r²SCAN gives rhombohedral Ga2AlSn (R-3m, No. 166) an average Bader volume per Ga atom of 21.4 Å3, an average Bader volume per Al atom of 13.2 Å3 and an average Bader volume per Sn atom of 24.4 Å3.
HSE gives orthorhombic Ca2PtO4 (Imma, No. 74) a theoretical direct gap E_g^dir of 2.88 eV, a theoretical band gap including spin-orbit coupling of 2.77 eV and a theoretical smallest direct gap including spin–orbit coupling (SOC) of 2.89 eV.
r²SCAN gives AuGe (Cmmm) a mean atomic volume of 20.4 Å^3/atom.
r²SCAN with HSE06 band edges gives Ce_Sc in pyrochlore-type scandium disilicate a (0/+1) charge transition level above the VBM of 3.30 eV and a donor ionization energy (0/+1) of 2.38 eV.
DD-r²SCANH gives orthorhombic PSF3 (thiophosphoryl trifluoride) (Pmn2_1, No. 31) a theoretical band-gap energy of 8.78 eV.
r²SCAN gives CaMgSi (Pnma) (at 300 K) a median phonon mean free path for heat conduction of 24 nm, a median v_g of heat-carrying phonons of 3.6 km/s and a median τ_ph (heat carriers) of 6.2 ps.
r²SCAN predicts that Ca3MgMo4O16 (C2) has a mean atomic volume of 12.3 Å^3/atom.
HSE06+SOC predicts that free carriers (electrons) in cubic antiperovskite Ca3SiO has a Seebeck coefficient (1e+18 cm⁻³ doping, 900 K) of -47 uV/K, a Seebeck coefficient (1e+19 cm⁻³ doping, 900 K) of -277 uV/K and a Seebeck coefficient (1e+20 cm⁻³ doping, 900 K) of -145 uV/K.
HSE gives tetragonal Cd2GeTe4 (I-4, No. 82) (fixed Hg2GeTe4 cell) an average distance from each atom to its closest neighbor of 2.673 Å and a mean distance d_avg of the 4 nearest atoms from the Cd site of 2.852 Å.
r²SCAN gives triclinic LaTeO3F (P-1, No. 2) (-0.5% uniaxial deformation along [100]) a lowest optical phonon frequency at Γ (imaginary shown as negative) of 39.15 cm⁻¹, a mean electronic dielectric constant ε_∞ of 3.087 and a static refractive index n(0) averaged over directions of 1.757.
r²SCAN gives tetragonal Ge3Si (P-4m2, No. 115) (600 K) a size of cubic forces relative to harmonic forces in per cent for classical thermal motion of 20, a four-phonon percentage of the total scattering rate of heat-carrying phonons of 15 and a wave-like tunneling share of κ_L in percent of 0.00.
PBEsol+SOC gives cubic Cu2HfIn (Fm-3m, No. 225) an energy below which phonons contribute half of the electrical resistivity at 77 K of 9.6 meV.
GGA-PBEsol gives the (100) surface of CuAsO4 (I41md) (9.5 Å film) a surface electron affinity χ of 7.38 eV.
r²SCAN+SOC predicts that holes in stannite Cu2HgSiTe4 (I-42m) (remark: The undoped crystal's own electrons and holes change the coefficient by 10 μV/K or more up to 10¹⁸ per cm³ at 300 K, up to 10¹⁹ at 600 K and up to 10²⁰ at 900 K, and the second set's often at heavier doping and lower temperature too. Those values, of which some even have their sign reversed, hang on the gap, and on giving electrons and holes the same relaxation time. r2SCAN usually makes a gap too narrow. HSE06 gives these bands a gap of 0.65 eV) has a Seebeck coefficient (1e+18 cm⁻³ doping, 900 K) of -84 uV/K, a Seebeck coefficient (1e+19 cm⁻³ doping, 900 K) of -20 uV/K, a Seebeck coefficient (1e+20 cm⁻³ doping, 900 K) of 192 uV/K and a Seebeck coefficient (1e+21 cm⁻³ doping, 900 K) of 101 uV/K.
WC gives monoclinic Zn2CdGe3As6 (C2, No. 5) an enthalpy of formation of -0.03 eV per atom.
HSE gives free carriers (electrons) in orthorhombic PrAsS (Pnma, No. 62) a maximum power factor per unit relaxation time (PF/τ) for Seebeck magnitudes ≥ 100 μV/K at 600 K of 22 ×10¹⁰ W/(m K² s) and a maximum power factor per unit relaxation time (PF/τ) for Seebeck magnitudes ≥ 100 μV/K at 900 K of 47 ×10¹⁰ W/(m K² s).
r²SCAN+rVV10 gives monoclinic Sr2Au2Sb (C2/m, No. 12) a volume-specific absorption cross-section σ_abs/V of a small sphere in H₂O (400–700 nm) of 17 μm²/μm³ and a volume-specific absorption cross-section σ_abs/V of a small sphere in H₂O (700–1350 nm) of 5.0 μm²/μm³.
r²SCAN gives monoclinic MgHf5N6 (C2/m, No. 12) a T_vis of a 10 nm film of 63 %, a bandwidth of hyperbolic dispersion of 0.00 eV and a mean imaginary part of the interband dielectric function from 800 to 2500 nm of 23.
optB86b-vdW gives monoclinic Ni4TeS3 (Pm, No. 6) an electronic density of states near the Fermi level (within about 0.2 eV) of 0.730 states/eV per atom.
r²SCAN predicts that the (102) tetragonal Co2TiIn surface (P4/mmm, No. 123) has an E_surf of 1.94 J/m2.
HSE gives orthorhombic Zn2NI (Pnma, No. 62) an electronic part of the relative permittivity (ε_el) of 5.57, a n of 2.36, a birefringence of 0.074, a reflectivity below the band gap of 0.164 and an electronic part of the polarisability (α_el) of 11.4 Å³ per formula unit.
r²SCAN gives tetragonal MgSO4 (magnesium sulphate) (I-4, No. 82) (+1% uniaxial deformation along [001]) (remark: without LO-TO splitting) a top zone-centre optical mode of 1125 cm⁻¹. In the lab, unstrained MgSO4 (Pnma) shows a highest zone-centre phonon of 1256 cm⁻¹ (powder, Raman spectroscopy).
r²SCAN predicts that 119Sn Mössbauer spectroscopy of tetragonal La2MnPt4Sn3 (P-4m2, No. 115) has an average Mössbauer isomer shift (IS) referenced to CaSnO3 or SnO2 of 1.54 mm/s.
r²SCAN gives monoclinic Mg2Cu4Au3 (C2/m, No. 12) an electronic DOS at the Fermi energy of 0.26 per eV per atom.
r²SCAN+rVV10 with HSE06 band edges predicts that CuAlTe2 (001) covered by Ba2PbO4 (001) has a ΔE_v (Ba2PbO4 relative to CuAlTe2) of -0.84 eV and a ΔE_c (Ba2PbO4 relative to CuAlTe2) of -0.55 eV.
r²SCAN+rVV10 with HSE06 band edges predicts that Cl on O's site in C10H6N2O4 (P-1) (site 2i at 0.29 0.43 0.92, in equilibrium with the phases into which the crystal would decompose) has a defect formation energy ΔH_D,q (q = +1, E_F = E_V) of 0.16 eV, a defect formation energy ΔH_D,q (q = 0, E_F = E_V) of 0.82 eV and a defect formation energy ΔH_D,q (q = -1, E_F = E_V) of 3.56 eV.
r²SCAN shifted to the HSE06 gap predicts that orthorhombic Pb2PtO4 (Pbam, No. 55) has a theoretical absorption onset relative to the band gap of 0.73 eV, a direct absorption onset at α = 10 μm⁻¹ of 3.04 eV, an optical absorption coefficient for vertical transitions at a wavelength of 589 nm of 0.91 per μm and an ideal solar cell efficiency η (thickness L = 0.5 μm, direct absorption) of 13.3 %.
PET-MAD-S 1.6 (machine-learned potential) gives cubic Ca6ZrSe8 (Fm-3m, No. 225) a mean atomic volume of 27.3 Å^3/atom.
r²SCAN predicts that orthorhombic TaW3Mo8 (Immm, No. 71) has a Ta 5d partial density of states at the Fermi level per eV per Ta atom of 0.34, a W 5d partial density of states at the Fermi level per eV per W atom of 0.39 and a Mo 4d partial density of states at the Fermi level per eV per Mo atom of 0.42.
r²SCAN gives tetragonal BiCu2AlS4 (I-42m, No. 121) a band-gap shift per unit pressure of -7.1 meV/GPa, a theoretical band gap volume deformation potential of 0.52 eV, a theoretical logarithmic volume derivative of the minimum direct bandgap of 0.94 eV and a bulk modulus (K) of 72.7 GPa.
r²SCAN gives tetragonal La2MnIr4Si3 (P-4m2, No. 115) a largest sphere-integrated spin magnetisation of 3.53 μ_B.
PBEsol+DMFT gives HfTiAl2 (P4/mmm) a max. long-lived d moment (PM state) of 0.303 μ_B, an instantaneous d-shell moment (maximum over sites) of 1.641 μ_B and a mass enhancement m*/m of 1.185.